Computed values

crystal & space group & case & functional & remark & result & experiment \\
\hline
Sc2MgCo5B2 & P4/mbm & - & DFT (r2SCAN) & - & magnetic moment per atom 0.02 μ_B/atom & - \\
CuGaO2(01-12) [R-3m] with a ZnSe(110) [F-43m] overlayer & - & - & r2SCAN+rVV10 & - & separation work 0.47 J/m^2; d_min (film–substrate) 2.10 Å; interface dipole barrier 0.29 eV & - \\
C3H5N5 & P2_1/c & 2 GPa & rVV10 & - & cell volume per atom 8.0 Å^3/atom & C3H5N5 (P21/c) at ambient pressure: volume = 9.01 Å³/atom (298 K, diffraction) \\
Ag2 Gd2 In1 & P4/mbm & - & PET-OMat-S (machine-learned potential) & without LO-TO splitting & highest optical phonon frequency at Γ 159 cm^-1 & - \\
Ho1 P5 & P2_1/m & - & hybrid DFT (HSE06) & - & σ/τ in the direction of maximum conductivity at zero doping and T = 300 K 4.5e-06 ×10¹⁸ per Ω m s; σ/τ in the direction of maximum conductivity at zero doping and T = 600 K 0.0084 ×10¹⁸ per Ω m s; σ/τ in the direction of maximum conductivity at zero doping and T = 900 K 0.14 ×10¹⁸ per Ω m s; undoped conductivity-to-relaxation-time ratio in the second most conductive principal direction at room temperature 3.1e-06 ×10¹⁸ per Ω m s; undoped conductivity-to-relaxation-time ratio in the second most conductive principal direction at 600 K 0.0054 ×10¹⁸ per Ω m s; undoped conductivity-to-relaxation-time ratio in the second most conductive principal direction at 900 K 0.083 ×10¹⁸ per Ω m s & - \\
O1 Sc1 Zn1 Zr2 & P4/mmm & - & DFT (r2SCAN) & - & cell volume per atom 16.9 Å^3/atom & - \\
Hg2 S2 Se1 Zn1 & Cmc2_1 & - & SOGGA11 & - & theoretical smallest direct gap 0.855 eV & - \\
Al2 Ga1 O12 P3 & C2 & - & DFT (r2SCAN) & - & energy above the hull (EAH) 0.0 meV/atom; cohesive energy Ec 5.69 eV per atom; theoretical density 2.93 g/cm³ & - \\